Crystal; Space group; Case; Functional; Remark; Result; measured
Sr2ScIn3O8; Pmn2_1; -; r2SCAN, averaged at 300 K; -; ⟨mh*⟩ 5.10 m₀; -
RbNaCuI3; Cmcm; -; r2SCAN, of the electrons alone; -; "Δn 0.077; refraction index 1.907"; -
TaIr2Al; P4/mmm; -; PBEsol; -; "lowest optical-branch frequency at the BZ center (negative for an imaginary mode) 104.8 cm^-1; phonon-limited resistivity along the c axis at 300 K 6.886 uOhm cm; dimensionless electron–phonon coupling λel-ph 0.439; conduction-electron mean free path at 300 K 18.31 nm"; -
MnFe4Ir8; Cm; -; r2SCAN; -; "largest atomic magnetic moment 3.42 μ_B; saturation magnetization 0.18 T; absolute spin polarisation at the Fermi level 15 %; energy advantage of parallel spin alignment over the best alternative arrangement -55 meV per magnetic atom"; -
SrPtAl3; I4mm; -; anisotropic Eliashberg theory in r2SCAN; -; superconducting transition temperature from anisotropic Eliashberg theory with the r2SCAN functional 0.1 K; -
KBe2Sb2; I4/mmm; -; r2SCAN; -; ρ(300 K) for 8 nm × 8 nm wire from r2SCAN 29.1 uOhm cm; -
GaNbCl6; R-3; -; r2SCAN+D4; -; ΔHf -1.36 eV per atom; -
CuSiO2F2; Cmcm; -; r2SCAN+rVV10; -; "rigidity modulus 30 GPa; Young's modulus 78 GPa"; -
Zr2O; P-3m1; -; PBEsol; -; "calculated density 6.99 g cm⁻³; DOS at EF 0.33 per eV per atom"; -
TlY2Th2O6; I4/mmm; -; r2SCAN; -; "calculated density 8.28 g cm⁻³; decomposition energy (negative if stable) 29 meV atom⁻¹; atomization energy per atom 7.07 eV per atom"; -
CaNb2N2; R-3m; -; r2SCAN; -; total magnetic moment per atom 0.00 μB/atom; -
AuBe; P2_13; Au-site In (In_{Au}), 1 of 16 replaced; MACE-MPA-0 (machine-learned potential); -; energy of substitution 1.03 eV; -
HfZr2TiN4; Pmm2; -; MACE-MPA-0 (machine-learned potential); -; lowest optical-branch frequency at the BZ center (negative for an imaginary mode) 103.7 cm^-1; -
TmPt2Sn; P6_3/mmc; -; r2SCAN; -; ΔHf -1.11 eV per atom; -
SrMg3SiN4; Cm; -; a learned potential, on a structure that the potential relaxed and DFT didn't; -; "equilibrium volume V0 from ML force field relaxation only (no DFT relaxation) 12.47 Å³/atom; ΔEf with both energy and relaxation from an ML potential instead of DFT -1.047 eV per atom; MLIP energy above competing phases (MLIP-relaxed structure, no DFT relaxation) 106 meV atom⁻¹"; SrMg3SiN4 (I41/a): volume = 12.40 Å³/atom (293 K, diffraction)
MgCdSTe; R3m; +0.5% (11-20) biaxial strain; PBE; doubtful; εs 9.8; -
SmCd2Ga2; Pmma; -; r2SCAN; -; "calculated density 8.00 g cm⁻³; decomposition energy (negative if stable) 22 meV atom⁻¹; DOS at EF 0.26 per eV per atom"; -
TlBiSeBr2; Pnma; -; r2SCAN with spin-orbit coupling; -; energy gap from the r2SCAN meta-GGA with spin-orbit interaction 1.40 eV; -
V5Ga3; I4/mcm; -; r2SCAN; -; "largest atomic magnetic moment 1.31 μ_B; saturation magnetization 0.00 T; absolute spin polarisation at the Fermi level 0.0 %; energy advantage of parallel spin alignment over the best alternative arrangement -53 meV per magnetic atom"; -
SrCaCu4S4; P2/m; -; DD-r2SCANH with spin-orbit coupling; -; DD-r²SCANH direct–fundamental gap difference Eg,dir − Eg 0.00 eV; -
3C-silicon carbide; -; uniaxially strained by -1% along [001]; HSE06@PBE; -; calculated minimum vertical band gap 5.758 eV; unstrained SiC (3C, F-43m): smallest direct gap = 5.8 eV (X5v-X1c critical point transition, assigned with band calculation, reflectivity)
Cu3MnRu4O12; Im-3; -; r2SCAN; -; "calculated density 6.93 g cm⁻³; decomposition energy (negative if stable) 108 meV atom⁻¹; atomization energy per atom 4.77 eV per atom; DOS at EF 0.29 per eV per atom"; -
MgCd3Cl8; R-3m; -; r2SCAN; -; "calculated density 3.50 g cm⁻³; decomposition energy (negative if stable) 6 meV atom⁻¹; atomization energy per atom 2.84 eV per atom"; -
Sc5Al3O12; Ia-3d; -; r2SCAN; -; "electronic dielectric constant 4.01; lowest zone-center optical phonon frequency 80 cm^-1; max. Gamma-point phonon frequency (incl. LO/TO splitting) 868 cm^-1; average polar-mode frequency ⟨ω⟩ 105 cm^-1"; -